Compound	Symmetry	Theory	Shear modulus G [GPa]	Tensile modulus [GPa]	ν	ρ [g/cm³]	Bulk modulus (K) [GPa]	Universal elastic anisotropy (A_U)	observed
Ba3MgRh2O9	P63/mmc	r2SCAN	55.4	143	0.30	6.42	117	0.27	-
K2SiO2N2H4	P21/c	r2SCAN	19.1	47.3	0.24	2.27	29.7	0.28	-
Sn9Mg2O13	C2/m	r2SCAN	38.9	94.5	0.21	6.05	46.5	2.2	-
CaNa3B5O10	P-1	r2SCAN	20.5	53.9	0.32	2.44	41.1	1.9	density 2.437 g/cm³ (triclinic, calculated from X-ray cell, X-ray diffraction)
Ni4CoSc5	P4/mmm	r2SCAN	51.5	134	0.30	5.52	112	0.03	-
GaMgAg2Te4	I-4	r²SCAN+rVV10	8.0	22.6	0.42	5.47	45.5	1.2	-
Zn6Au4Sr	P-6m2	r2SCAN	18.3	51.6	0.41	10.5	94.9	0.45	-
X2-Lu2SiO5	C2/c	r2SCAN	68.1	169	0.24	7.42	107	0.60	shear modulus 71 GPa (polycrystal, 295 K, impulse excitation), Young's modulus 176 GPa (polycrystal, 295 K, impulse excitation), Poisson's ratio 0.24 (polycrystal, 295 K, impulse excitation), density 7.4 g/cm³, bulk modulus 135 GPa